First-principles data

When Ba4GeSI2 [P2/m, #10] is calculated with r2SCAN+rVV10, the per-atom electron population of the occupied S(3p) states is 5.5, the mean energy of the filled sulfur 3p states measured from the Fermi level is -3.48 eV, the per-atom electron population of the occupied I(5p) states is 5.7 and the mean energy of the filled iodine 5p states measured from the Fermi level is -4.83 eV.
When 1T-hafnium(IV) sulfide [P-3m1, #164] is calculated with r2SCAN+rVV10, the bulk-to-shear modulus ratio is 1.42, the longitudinal sound velocity v_L is 3.54 km/s, the transverse sound velocity is 2.13 km/s, the average speed of sound is 2.36 km/s, the Debye temperature θ_D is 249 K and the minimal lattice thermal conductivity (k_min) is 0.55 W/m-K.
When PbLaO2(NO3) [Cm] is calculated with hybrid DFT (HSE06), the calculated smallest valence-to-conduction band separation at the same k-point is 3.47 eV, the calculated E_g (with SOC) is 3.37 eV and the calculated smallest direct gap including spin–orbit coupling (SOC) is 3.49 eV.
When Bi2Pd3 [Ibam, #72] is calculated with DFT (r2SCAN), the CIELAB lightness is 81, the a* is 2, the CIE b* is 1 and the colour coordinate C* (CIELAB) is 2.
When MoIn2O6 [P42/mnm, #136] is calculated with DFT (r2SCAN), the max. phonon frequency is 813 cm^-1, the average phonon frequency is 347 cm^-1, the Debye temperature Θ_D based on the mean phonon frequency ⟨ω⟩ is 666 K, the widest phononic band gap is 35 cm^-1, the zero-point energy is 64.6 meV/atom and the specific heat c_v at 298 K is 0.412 J/g·K.
When caesium gadolinium sulfate [R32, #155] is calculated with r2SCAN shifted to the HSE06 gap, the long-wavelength refractive index is 1.54, the electronic dielectric constant is 2.36, the n(589 nm) is 1.55, the long-wavelength refractive-index anisotropy is 0.015, the birefringence at a wavelength of 589 nm is 0.015 and the Abbe's number is 92.
We ran SevenNet-l3i5+D3(BJ) (machine-learned potential) on C10H10O4S2 [P-1, #2] (under 8 GPa pressure) and found that its V/N is 7.5 A^3/atom. As measured, C10H10O4S2 (P-1) at ambient pressure has a volume of 10.29 Å³/atom (296 K, diffraction).
We ran DFT (r2SCAN) on UTlO3 [Pm-3m, #221] and found that its V/N is 16.2 A^3/atom.
We ran r2SCAN+rVV10 on a Sn(100) [I41/amd]/PtGe(001) [Pnma] stack, fit 2 and found that its ideal work of separation (W_sep) is 1.47 J/m^2, its closest atomic contact across the interface is 2.71 Å and its contact potential difference Φ(Sn) − Φ(PtGe) is -0.730 eV.
When the (100) face of Al2CuNiLa [P4/nmm, #129] (4.2 Å thin film) is calculated with hybrid DFT (HSE06) (remark: doubtful: it includes the strain energy of another functional's geometry), the surface energy γ is 1.28 J/m^2.
When Tm2SrO4 [Pnma, #62] is calculated with DFT (r2SCAN), the electron mass parallel to the b-axis is 0.48 m0, the effective electron mass in the c direction is 0.80 m0 and the a-axis electron effective mass is 1.2 m0.
When Ca4NH5 [Immm, #71] is calculated with DFT (r2SCAN), the effective mass of holes in the a direction is 4.9 m0 and the effective hole mass parallel to b is 10 m0.